DFT results

crystal, space group, system, experimental value, method, remark, result
Ag-Ru-Ga compound AgRuGa, Pmmm, -, -, SOGGA, -, longitudinal wave speed cL in a polycrystal 4.822 km/s; isotropic aggregate VS 2.405 km/s; θD from the mean sound velocity 308.8 K
ordered Sc2Se1.5S0.5Te, C2, -, -, vdW-DF3-opt1, -, electron effective mass m* 0.45 mₑ
Cd6TeSe5, Cm, -, -, r2SCAN0, -, "energy of mixing ΔE_mix (reference states: CdSe and CdTe, both in space group R3m) 9.967 meV per atom"
LaBiOS2, P4/nmm, electrons, -, r2SCAN+SOC, "The undoped crystal's own electrons and holes change the coefficient by 10 μV/K or more up to 10¹⁸ per cm³ at 600 K and up to 10¹⁹ at 900 K, and the second set's often at heavier doping and lower temperature too. Those values hang on the gap, and on giving electrons and holes the same relaxation time. r2SCAN usually makes a gap too narrow. HSE06 gives these bands a gap of 0.68 eV", thermoelectric power (TEP) at room temperature with doping of 1e+18 per cubic centimetre -468 μV K⁻¹; thermoelectric power (TEP) at room temperature with doping of 1e+19 per cubic centimetre -270 μV K⁻¹; thermoelectric power (TEP) at room temperature with doping of 1e+20 per cubic centimetre -88 μV K⁻¹; thermoelectric power (TEP) at room temperature with doping of 1e+21 per cubic centimetre -19 μV K⁻¹
calcium neptunium vanadium oxide (CaNpVO6), P2_1/c, -, -, r2SCAN+U, -, V/N 13.8 A^3/atom
indium hafnium oxide (In2HfO5), -, "slab model of the (001) surface, about 11 Å thick, orientation given in the ordered crystal's axes, with vanadium in place of the outermost indium", -, PBEsol+SOC, -, magnetic moment 0.25 Bohr magnetons per atom
neptunium americium oxide (Np3AmO8), R-3m, -, -, r²SCAN, -, magnetisation μ0M 1.03 T; spin polarization at EF 100 %
magnesium silver zinc antimonide (MgAg7Zn2Sb2), Cmmm, -, -, r²SCAN, -, 5p-projected electron count per Sb site in the occupied bands 4.1; occupied Sb 5p band centre relative to EF -3.28 eV
Sc4FeAu3, P4/mmm, -, -, r²SCAN, -, magnetic moment 0.13 Bohr magnetons per atom
w-indium nitride, -, -, "bulk modulus 125 GPa (wurtzite, X-ray diffraction)", LDA, -, bulk modulus B 147 GPa
barium silver copper antimonide (Ba2AgCuSb2), P-6m2, -, -, PBEsol, without LO-TO splitting, maximum zone-center phonon frequency (no LO-TO splitting) 173 cm^-1
hafnium nickel silicide (HfNi2Si2), I4/mmm, -, -, r²SCAN, -, 11 component of the elastic stiffness tensor in Voigt notation 276 GPa; 12 component of the elastic stiffness tensor in Voigt notation 123 GPa; 13 component of the elastic stiffness tensor in Voigt notation 156 GPa; 33 component of the elastic stiffness tensor in Voigt notation 301 GPa; 44 component of the elastic stiffness tensor in Voigt notation 103 GPa; 66 component of the elastic stiffness tensor in Voigt notation 92.6 GPa
radium mercury fluoride (RaHg2F8), I422, -, -, r²SCAN, -, avg. Bader charge (Ra) 1.81 e; avg. Bader charge (Hg) 1.61 e; avg. Bader charge (F) -0.63 e
scandium zirconium boride (Sc3ZrB8), P6/mmm, -, -, r²SCAN, -, ε2^inter(0.5 eV) 29; ε2^inter(0.75 eV) 34; ε2^inter(1 eV) 14; ε2^inter(1.25 eV) 6.7; ε2^inter(1.5 eV) 3.4; ε2^inter(2 eV) 8.2
rock-salt CaS, Fm-3m, -, static permittivity 9.3, r²SCAN, -, static k value 10.8
lanthanum nickel platinum oxide (La2NiPtO6), C2/m, -, -, r2SCAN+U, elastically unstable, 46 component of the elastic stiffness tensor in Voigt notation -40.1 GPa
GaSbO4, Cmmm, electrons, -, r2SCAN+SOC, -, thermoelectric power (TEP) at room temperature with doping of 1e+18 per cubic centimetre -314 μV K⁻¹; thermoelectric power (TEP) at room temperature with doping of 1e+19 per cubic centimetre -136 μV K⁻¹; thermoelectric power (TEP) at room temperature with doping of 1e+20 per cubic centimetre -36 μV K⁻¹
zinc tantalum oxide (ZnTaO3), P-1, -, -, r²SCAN, -, 3d-projected electron count per Zn site in the occupied bands 9.9; occupied Zn 3d band centre relative to the VBM -6.05 eV; 5d-projected electron count per Ta site in the occupied bands 2.3; occupied Ta 5d band centre relative to the VBM -4.84 eV; 2p-projected electron count per O site in the occupied bands 5.0; occupied O 2p band centre relative to the VBM -3.63 eV
Mg5Rh2, R-3m, -, -, r²SCAN, -, 4d-projected electron count per Rh site in the occupied bands 9.0; occupied Rh 4d band centre relative to EF -2.10 eV
"Mo3Si on Si(111), with segregated Ti", -, -, -, r²SCAN, -, interfacial energy 0.55 J m-2
Mg2Ni3Si, R-3m, "(01-12) surface, ending in half a plane of NiSi over Mg", -, r²SCAN, -, electron work function 4.20 eV
Na2RaCoV2O8, P-3, -, -, r2SCAN+U, -, minimum V–O interatomic distance 1.69 angstrom; minimum Co–O interatomic distance 2.09 angstrom; minimum Na–O interatomic distance 2.38 angstrom; minimum Ra–O interatomic distance 2.87 angstrom
thorium oxytelluride, P4/nmm, -, "optical gap 1.45 eV (at an unstated temperature, by optical absorption, on a single crystal)", HSE06, -, theoretical VBM–CBM gap 1.42 eV
Ti-Ru compound Ti3Ru, Immm, with the lattice vectors of Zr3Ru, -, SCAN+rVV10, -, D(E) averaged from about 0.2 eV below to about 0.2 eV above EF 1.195 states/eV per atom; mean carrier speed at the Fermi energy 1.983 10⁵ m/s
Yb4AmO(BO3)3, Cm, -, -, r²SCAN, -, Yb 5d projected DOS at the Fermi level (states/eV per Yb atom) 0.024; Yb 4f projected DOS at the Fermi level (states/eV per Yb atom) 3.54; Am 6d projected DOS at the Fermi level (states/eV per Am atom) 0.056; Am 5f projected DOS at the Fermi level (states/eV per Am atom) 1.40; B 2p projected DOS at the Fermi level (states/eV per B atom) 0.012; O 2p projected DOS at the Fermi level (states/eV per O atom) 0.030
MoMnB2, Amm2, -, -, r²SCAN, -, ⟨ε2^inter⟩ (800–2500 nm) 45
amorphous ZrO2 on GaN, -, -, "the interface of GaN with ZrO2: valence band offset 1 eV (GaN's edge is the higher, film, ZrO2 by atomic layer deposition, XPS)", r2SCAN with hybrid band edges, a learned potential made the glass, valence-edge offset (barrier for holes) 1.15 eV
TiMnGaC, P-3m1, -, -, r²SCAN, -, magnetic moment 0.00 Bohr magnetons per atom
rubidium magnesium hydride, R-3m, -, -, HSE06+BSE, -, electron–hole binding energy of the lowest direct excitonic state 0.581 eV; refractive index at 589 nm including excitonic effects 2.038
NaMnF4, P21/c, "(001) surface, ending in F over F and NaMn", -, r2SCAN+U, -, E_surf 0.39 J m-2
InGaS2, Cmc21, -, -, "the study of doping limits (r2SCAN+rVV10, against HSE06's band edges)", -, "p-type Fermi-level pinning energy above the valence-band maximum -0.03 eV; depth of the n-type pinning level below the bottom of the conduction band -0.19 eV; max(n-type doping limit below CBM, p-type doping limit above VBM) -0.03 eV"
Dy3TaO7, C2221, -, -, r²SCAN, -, "maximum thickness-shear electromechanical coupling coefficient k² 0.2 %; maximum e31,f 0.27 C m⁻²; largest piezoelectric energy harvesting (PEH) figure of merit 0.37 GPa"